DFT results

| Formula | Space group | Case | expt. | Functional | Bulk modulus B [GPa] |
|---|---|---|---|---|---|
| intermetallic VFe$_2$Ni | P4/mmm | - | - | r2SCAN | 173 |
| Nb$_4$C$_2$PS | P$\bar{6}$m2 | - | - | SevenNet-l3i5 (machine-learned potential) | 174 |
| magnesium titanium nitride (MgTi$_4$N$_5$) | I4/m | - | - | r2SCAN | 272 |
| C12H12CuN2O6S | C2/c | - | - | r2SCAN+rVV10 | 21 |
| Al$_3$AuRhNiHf$_3$ | P$\bar{6}$ | - | - | r2SCAN | 159 |
| intermetallic La$_2$CuBi$_4$ | P$\bar{4}$m2 | - | - | r2SCAN+rVV10 | 61 |
| Hf(CN2)2 | Pbcn | - | - | r2SCAN+rVV10 | 48 |
| intermetallic Ca$_2$NiPt$_2$ | Immm | - | - | r2SCAN | 98 |
| strontium gold nitride (Sr$_4$Au$_2$N) | I4/mmm | - | - | r2SCAN | 40 |
| In$_6$Pt$_6$Ni$_4$Zr$_{10}$Sb$_3$Te | P1 | - | - | r2SCAN | 132 |
| strontium tin telluride (Sr$_2$SnTe$_3$) | P$\bar{3}$m1 | lattice parameters set to Ca$_2$SnTe$_3$ values | - | r2SCAN | 56 |
| Sc$_4$GeBiTe$_2$ | P2/m | - | - | r2SCAN+rVV10 | 70 |
| Mn3Pd4Pt | Cmmm | - | - | r2SCAN | 157 |
| Na$_2$CsSbSeS$_3$ | Cm | - | - | PBEsol | 19 |
| Fe2P | P-62m | - | bulk modulus 165 GPa (powder) | r2SCAN, Reuss's bound at 300 K | 205 |
| tantalum oxide (Ta$_2$O$_3$) | P4/m | - | - | r2SCAN+rVV10 | 244 |
| κ-Mo$_4$Hf$_9$B | - | - | - | r2SCAN | 151 |
| Zn$_2$PtIr$_2$MgY$_3$ | Amm2 | - | - | r2SCAN | 110 |
| Y2Co2SiGe | Imma | - | - | HSE12s | 97 |
| intermetallic Y$_7$Pd$_3$ | P6$_3$mc | - | - | r2SCAN | 58 |
| vanadium(III) oxyfluoride | Cmmm | - | - | r2SCAN+U | 190 |
| intermetallic Mg$_4$PdAg$_2$ | R$\bar{3}$m | - | - | PBEsol | 65 |
| TiNiSi-type CoMnSi | - | - | - | r2SCAN | 168 |
| hafnium tantalum nitride (Hf$_4$TaN$_4$) | I4/m | - | - | r2SCAN | 263 |
| chromium platinum germanide (CrPt$_{11}$Ge$_{24}$) | P2/m | - | - | r2SCAN | 125 |
| scandium tantalum carbide (ScTa$_2$C$_3$) | Immm | - | - | r2SCAN | 282 |
| Al6TeO12 | R-3 | - | - | PBEsol | 221 |
| NbWS4 | Pm | - | - | r2SCAN+rVV10 | 57 |
| 211 MAX phase AlNb$_2$C | - | - | bulk modulus 165 GPa (sound velocities) | PBEsol | 183 |
| barium manganese ruthenium hydride (BaMnRuH$_6$) | Cc | - | - | r2SCAN | 54 |
| GdIr2 | Fd-3m | - | - | r2SCAN | 209 |
| intermetallic LaNiAl | C2/m | - | - | PBEsol | 73 |